rock salt gallium nitride; HSE; calculated energy gap 1.94 eV [measured: GaN (P63mc): band gap 3.36 eV (bulk)]
NbAg₃S₃Te [No. 160]; LDA; calculated energy gap 1.38 eV
Sn₂TiO₆ [No. 162]; r2SCANh; calculated energy gap 3.60 eV
In₂Cd₂O₅ [No. 160]; an optimally tuned hybrid with spin-orbit coupling; calculated energy gap 1.99 eV
V₄BaO₉ [No. 13]; HSE; calculated energy gap 2.55 eV
ScTe₄ [No. 124]; HSE; calculated energy gap 0.00 eV
tin(II) monofluorophosphate [No. 14], 2D sheet, 1L; r2SCAN+rVV10; calculated energy gap 4.28 eV
IrRu₂W [No. 63]; r²SCAN; calculated energy gap 0.00 eV
PrCeLi₂O₂Se₂ [No. 99]; HSE (remark: 4f levels left out); calculated energy gap 2.77 eV
thallium magnesium fluoride [No. 227]; r2SCAN+rVV10; calculated energy gap 1.01 eV
MgCdAgInS4 [Cm], +3.6% shear strain between [001] and [010]; HSEsol; calculated energy gap 1.42 eV
Bi₂AlNaK₂ [No. 72]; HSE; calculated energy gap 1.10 eV
Fe₂As₂O₇·2H₂O [No. 14]; HSE; calculated energy gap 2.50 eV
pyrite-type magnesium peroxide; HISS; calculated energy gap 7.99 eV [measured: MgO2 (Pa-3): optical gap 4.41 eV (nanostructure, UV-Vis absorption)]
Ga₆TiZr [No. 123]; r²SCAN; calculated energy gap 0.00 eV
Co₂NiGe₂ [No. 127], at p = 20 GPa; LDA; calculated energy gap 0.00 eV
ilmenite-type LiAsO3 [R-3]; HSE; calculated energy gap 5.91 eV
Fe₄Mn(001) [No. 139], 7.0 Å slab; LDA; calculated energy gap 0.00 eV
Ni₇Co [No. 225], -1% (001) biaxial strain; LDA; calculated energy gap 0.00 eV
Zr₃AcBa₂AsO₈ [No. 51]; r²SCAN; calculated energy gap 1.27 eV
ScMo2AlIn3 [Cm]; GGA-PBEsol; calculated energy gap 0.00 eV
Pd2PtTe2 [Ibam]; HSE; calculated energy gap 0.00 eV
RuPSe [No. 14], with the lattice vectors of RuAsSe; CAM-B3LYP; calculated energy gap 3.40 eV
perovskite BiSrO₃, +0.75% shear deformation between [100] and [010]; GGA-PBEsol; calculated energy gap 0.38 eV